When KCrF3 (I4/mcm) is measured, the volume is 14.69 Å³/atom (diffraction). We ran r2SCAN+U on KCrF3 (space group Fmmm) and found that its mean atomic volume is 14 Å³ per atom.

When SbSeI (space group P3m1) is calculated with r2SCAN+rVV10, the net magnetic moment μ is 0.0 μB/atom.

When lithium cobalt silicate (space group I$\bar{4}$2m, #121) is calculated with r2SCAN+U, the net magnetic moment μ is 0.0 μB/atom.

We ran PBEsol on Nb2GaSb3 (space group P-4m2) and found that its net magnetic moment μ is 0.0 μB/atom.

We ran PBEsol+DMFT at 600 K with a fixed double counting on MnCoAs (space group F-43m) (double counting: fixed, kelvin: 600) and found that its magnetic-ion contribution to the states at the poorer edge of the DMFT gap (0 if there is no gap or a wide band sets it) is 0.0 %.

When BaFe4Sb12 (space group Im-3) is calculated with r2SCAN, the heat of formation is -0.1 eV/atom.

We ran PET-OMAD-S (machine-learned potential) on InGaSb$_2$N$_4$ (space group I$\bar{4}$, #82) and found that its lowest q = 0 optical phonon frequency ν$_{opt}$ (minus sign if imaginary) is -224.4 cm-1.

When Ir$_2$HfSi (space group P6$_3$/mmc, #194) is calculated with r2SCAN, the crystal density is 15.38 g cm⁻³, the cohesive energy of the solid is 7.24 eV/atom and the density of states at the Fermi energy is 0.58 per eV per atom.

We ran r2SCAN on Cs$_2$KOsO$_5$F (space group P4mm, #99) and found that its computed direct band gap is 1.64 eV.

When NdPtAsO (space group P4/nmm, #129) is calculated with r2SCAN+rVV10, the mean atomic volume is 18 Å³ per atom.

We ran G0W0 with the Bethe-Salpeter equation (from r2SCAN) on SnGeO$_3$ (space group R$\bar{3}$, #148) and found that its lowest G₀W₀-BSE excitation energy at Q = 0 is 4.40 eV and its computed exciton binding energy E$_b$ accounted for in the optical band gap is 0.35 eV.

When Sr$_2$FeO$_2$(CO$_3$) (space group Amm2, #38) is calculated with r2SCAN+U, the crystal density is 4.36 g cm⁻³ and the energy relative to competing phases is 95 meV atom⁻¹.

When the (0001) CsY$_3$Te$_4$ surface (space group R$\bar{3}$m, #166) (another cut) is calculated with PBE, the surface energy is 0.4 J/m^2.

When LiAgTe (space group F$\bar{4}$3m, #216) is calculated with r2SCAN+rVV10, the net magnetic moment μ is 0.0 μB/atom.

We ran HSE06 with spin-orbit coupling on α-hafnium nitride iodide and found that its E$_g$^dir − E$_g$ (HSE06+SOC) is 0.00 eV.

We ran r2SCAN on Rh$_2$Ir$_7$C (space group P$\bar{6}$m2, #187) and found that its heat of formation is 0.1 eV/atom.